First-principles data

## InB4P4Sb (I-4, No. 82)
PET-OMAD-S (machine-learned potential) results
lowest optical phonon at the zone centre (negative if imaginary): 128.1 cm⁻¹
mean linear thermal expansion coefficient at 300 K: 3.963 10⁻⁶/K
mean Grüneisen parameter at 300 K: 0.749
heat capacity at constant pressure at 300 K: 178.4 J/(mol K)
entropy at 298.15 K: 169.2 J/(mol K)

## AlCuPt2 (P4/mmm, No. 123)
r²SCAN results
lowest optical phonon at the zone centre (negative if imaginary): 97.43 cm⁻¹
mean linear thermal expansion coefficient at 300 K: 9.934 10⁻⁶/K
mean Grüneisen parameter at 300 K: 2.303
heat capacity at constant pressure at 300 K: 96.20 J/(mol K)
entropy at 298.15 K: 136.88 J/(mol K)

## ScAuO2 (R-3m)
r²SCAN results
lowest optical phonon at the zone centre (negative if imaginary): 112.4 cm⁻¹
thermal expansion coefficient across the c axis at 300 K: 8.427 10⁻⁶/K
thermal expansion coefficient along the c axis at 300 K: -0.286 10⁻⁶/K
heat capacity at constant pressure at 300 K: 80.32 J/(mol K)
entropy at 298.15 K: 96.24 J/(mol K)

## GaPtGe (F-43m, No. 216)
PET-OMAD-S (machine-learned potential) results
lowest optical phonon at the zone centre (negative if imaginary): 160.4 cm⁻¹
mean linear thermal expansion coefficient at 300 K: 12.63 10⁻⁶/K
mean Grüneisen parameter at 300 K: 1.964
heat capacity at constant pressure at 300 K: 73.56 J/(mol K)
entropy at 298.15 K: 116.73 J/(mol K)

## RuAl2 (Fddd), at 2 GPa
PBEsol results
lowest optical phonon at the zone centre (negative if imaginary): 136.2 cm⁻¹
mean linear thermal expansion coefficient at 300 K: 7.621 10⁻⁶/K
mean Grüneisen parameter at 300 K: 1.648
heat capacity at constant pressure at 300 K: 64.65 J/(mol K)
entropy at 298.15 K: 64.20 J/(mol K)
lab value: RuAl2 (orthorhombic TiSi2 type, Fddd) at ambient pressure: heat capacity = 62.01 J/(mol K) (ceramic, 300 K, laser flash)

## HfGe2TiO8 (Cmm2, No. 35)
PET-OMAD-S (machine-learned potential) results
lowest optical phonon at the zone centre (negative if imaginary): 78.18 cm⁻¹
mean linear thermal expansion coefficient at 300 K: 5.767 10⁻⁶/K
mean Grüneisen parameter at 300 K: 1.245
heat capacity at constant pressure at 300 K: 224.3 J/(mol K)
entropy at 298.15 K: 209.0 J/(mol K)

## AuPtY2 (Fm-3m, No. 225)
r²SCAN results
lowest optical phonon at the zone centre (negative if imaginary): 41.83 cm⁻¹
mean linear thermal expansion coefficient at 300 K: 13.87 10⁻⁶/K
mean Grüneisen parameter at 300 K: 2.395
heat capacity at constant pressure at 300 K: 102.36 J/(mol K)
entropy at 298.15 K: 200.20 J/(mol K)

## NbIr3 (Pm-3m)
PET-OMAD-S (machine-learned potential) results
lowest optical phonon at the zone centre (negative if imaginary): 136.0 cm⁻¹
mean linear thermal expansion coefficient at 300 K: 6.030 10⁻⁶/K
mean Grüneisen parameter at 300 K: 2.039
heat capacity at constant pressure at 300 K: 96.24 J/(mol K)
entropy at 298.15 K: 135.40 J/(mol K)